compound & symmetry & theory & mean linear thermal expansion coefficient at 300 K [10⁻⁶/K] & mean Grüneisen parameter at 300 K & heat capacity at constant pressure at 300 K [J/(mol K)] & entropy at 298.15 K [J/(mol K)] & observed \\
\hline
AgRh3 & #221 & GGA-PBEsol & 10.25 & 2.498 & 102.04 & 141.12 & - \\
rock-salt KBr & #225 & GGA-PBEsol & 39.70 & 1.601 & 51.86 & 96.24 & linear thermal expansion coefficient = 43 10⁻⁶/K (293 to 333 K), Grüneisen parameter = 1.46 (NaCl structure, thermodynamic), heat capacity = 52.3 J/(mol K) (298 K), standard entropy = 95.9 J/(mol K) (298.15 K, evaluated compilation) \\
beta′-MgAg & - & LDA & 19.19 & 2.050 & 49.12 & 73.90 & linear thermal expansion coefficient = 21 10⁻⁶/K (293 K), heat capacity = 48.8 J/(mol K) (290 to 373 K) \\
ordered Ba0.5Sr0.5Al4 & #65 & PET-OMAD-S (machine-learned potential) & 19.25 & 1.712 & 118.35 & 156.95 & - \\
rock-salt NaF & - & GGA-PBE & 33.79 & 1.578 & 47.78 & 53.60 & linear thermal expansion coefficient = 32.2 10⁻⁶/K (powder, 303 K, X-ray diffraction), Grüneisen parameter = 1.514 (rock salt, single crystal, 295 K, from expansion, bulk modulus and heat capacity), heat capacity = 45.6 J/(mol K) (291 K), standard entropy = 51.46 J/(mol K) (298.15 K) \\
Mg4Ag3Au & #229 & GGA-PBEsol & 20.20 & 2.105 & 197.76 & 304.08 & - \\
rock-salt RbI & Fm-3m & PET-OMAD-S (machine-learned potential) & 44.63 & 1.702 & 52.96 & 120.54 & linear thermal expansion coefficient = 42 10⁻⁶/K (300 K), Grüneisen parameter = 1.56 (NaCl structure, from thermal data), heat capacity = 52.6 J/(mol K) (298.15 K), standard entropy = 118 J/(mol K) (298.15 K, evaluated compilation) \\
Al4P3N & #215 & GGA-PBEsol & 3.516 & 0.581 & 158.72 & 151.84 & - \\